## Na4I2O (I4/mmm, 14 atoms per cell, diffraction)
Experimental results
cell volume V: 350.4 Å³

## Ba3P3ClO10 (Pca21, Z = 4, 293 K, diffraction)
Experimental results
cell volume V: 1131 Å³

## PuGa2 (P6/mmm, Z = 1)
Experimental results
cell volume V: 64.39 Å³

## W (β-W, Pm-3n, 8 atoms per cell)
Experimental results
cell volume V: 127.9 Å³

## HfSn2 (P6422, Z = 3, polycrystal, powder X-ray diffraction)
Experimental results
cell volume V: 198.1 Å³

## CdY2S4 (spinel, Fd-3m, Z = 8)
Experimental results
cell volume V: 1401 Å³

## Ce3Bi4Au3 (I-43d, 40 atoms per cell, single crystal, 295 K, single-crystal X-ray diffraction)
Experimental results
cell volume V: 1068 Å³

## MgYb2Se4 (Fd-3m, 56 atoms per cell, powder, experimental value quoted from ICSD)
Experimental results
cell volume V: 1499 Å³

## SrMoO3 (cubic perovskite, Pm-3m, 5 atoms per cell, ceramic, 300 K, powder X-ray diffraction)
Experimental results
cell volume V: 62.81 Å³

## BaCoO3 (P63/mmc, Z = 2, powder X-ray diffraction)
Experimental results
cell volume V: 131.3 Å³

## NaAlO2 (α-NaFeO2 type, R-3m, hexagonal axes, Z = 3, high-pressure form, synthesised at 110 kbar and 900 C)
Experimental results
cell volume V: 113.1 Å³

## MnTiO3 (ilmenite, R-3, hexagonal axes, Z = 6, powder, 300 K, hexagonal setting, joint x-ray and neutron Rietveld refinement)
Experimental results
cell volume V: 326.5 Å³

## EuSi6 (Cmcm, 28 atoms per cell, single-crystal and powder diffraction)
Experimental results
cell volume V: 528.3 Å³

## KAsO3 (Pbcn, 40 atoms per cell, 100 K, diffraction)
Experimental results
cell volume V: 631.6 Å³

## InMnO3 (hexagonal YMnO3 type, P63cm, 30 atoms per cell)
Experimental results
cell volume V: 343 Å³

## Pr2Ir2O7 (cubic pyrochlore, Fd-3m, 88 atoms per cell, 300 K, powder XRD)
Experimental results
cell volume V: 1131 Å³

## ScAsO4 (zircon type, I41/amd, Z = 4)
Experimental results
cell volume V: 276 Å³

## La2CuO4 (tetragonal, I4/mmm, 14 atoms per cell)
Experimental results
cell volume V: 191.3 Å³

## FeCr2S4 (normal spinel, Fd-3m, 56 atoms per cell, x-ray powder diffraction)
Experimental results
cell volume V: 999.1 Å³